Computed values

Nb2Fe (I4/mcm) was studied in LDA, where its average DOS within approximately ±0.2 eV of the Fermi level equals 1.063 states/eV per atom.
Within rVV10+SOC, Fe3S4 (R-3m) (in the unit cell of Bi3S4) is found to have an average DOS within approximately ±0.2 eV of the Fermi level of 0.838 states/eV per atom, a maximum atom-resolved spin moment of 2.653 μB and a maximum absolute m_orb over all atomic sites of 0.071 μB. When unstrained Fe3S4 (Fd-3m) is measured, the ordered moment is 3 μB (for Fe, 10 K, neutron powder diffraction).
Within r2SCAN+SOC, MgLaCu (P4/nmm) is found to have an average DOS within approximately ±0.2 eV of the Fermi level of 0.677 states/eV per atom.
Fe2Co (Cmmm) was studied in PBEsol+SOC, where its average DOS within approximately ±0.2 eV of the Fermi level equals 0.473 states/eV per atom, its maximum atom-resolved spin moment equals 2.640 μB and its maximum absolute m_orb over all atomic sites equals 0.071 μB.
Within HSE06, the (101) facet of Pd4AuCu (P4/mmm) (10.7 Å thin film) is found to have an average DOS within approximately ±0.2 eV of the Fermi level of 0.592 states/eV per atom.
Within r2SCAN, TaGe2 (C2/m) is found to have an average DOS within approximately ±0.2 eV of the Fermi level of 0.509 states/eV per atom.
Y2SbO2 (I4/mmm) (in the unit cell of Y2BiO2) was studied in HSE06, where its average DOS within approximately ±0.2 eV of the Fermi level equals 0.112 states/eV per atom.
ordered AgTaSe2.5S0.5 (Cm) (uniaxial strain ε = +2% along [010]) was studied in PBEsol, where its average DOS within approximately ±0.2 eV of the Fermi level equals 0.059 states/eV per atom, its strain energy equals 2.566 meV/atom and its axial stress under uniaxial loading (tensile positive) equals 2.292 GPa.